| formula | space group | case | functional | remark | calculated energy band gap [eV] | expt. |
|---|---|---|---|---|---|---|
| Pb2GeCl6 | P2_12_12_1, no. 19 | - | DFT-HSE06 | - | 4.45 | - |
| yttrium boride (YB6) | Pm-3m, no. 221 | at 2.5 GPa | DFT-PBE | - | 0.00 | - |
| YAlGe | I41md | on the lattice of LaAlGe | DFT-PBEsol | - | 0.00 | - |
| sodium magnesium fluoride (NaMgF3) | Im-3, no. 204 | - | DFT-HSE06 | - | 9.08 | - |
| Zn5TeSe4 | I-4m2, no. 119 | - | DFT-r2SCAN | - | 1.57 | - |
| CrFe2 intermetallic | P-3m1, no. 164 | (10-10) face, 3.4 Å film | DFT-PBEsol | doubtful | 0.00 | - |
| wurtzite BP | P63mc | - | GW (G0W0@PBE) | - | 1.75 | BP (phase not stated): band gap = 2.1 eV (indirect, approximate) |
| Sr2GaN2I | R-3m, no. 166 | - | DD-r2SCANH with spin-orbit coupling | - | 3.65 | - |
| Zr2NH3 | P-3m1, no. 164 | - | DFT-r2SCAN | - | 0.00 | - |
| rock-salt SrS | Fm-3m | (110) surface, 8.5 Å film | DFT-PBEsol | - | 2.27 | bulk SrS (Fm-3m): band gap = 4.1 eV (298 K) |
| CsSrBi intermetallic | Pnma, no. 62 | - | DFT-r2SCAN | - | 1.39 | - |
| cobalt manganese chromium fluoride (CoMn4Cr3F20) | P-1, no. 2 | - | r2SCAN+U | - | 0.65 | - |
| vacancy-ordered double perovskite Rb2SnCl6 | Fm-3m, no. 225 | - | GW (G0W0@PBE) | - | 5.01 | optical gap = 4.42 eV (powder, diffuse reflectance) |
| Rb2KZrOF5 | I4mm | - | DFT-HSE06 | - | 6.32 | - |
| cesium lanthanum mercury telluride (CsLaHgTe3) | Cmcm, no. 63 | - | DFT-r2SCAN | - | 1.44 | - |
| LiYSn intermetallic | F-43m, no. 216 | - | DFT-HSE06 | - | 1.17 | - |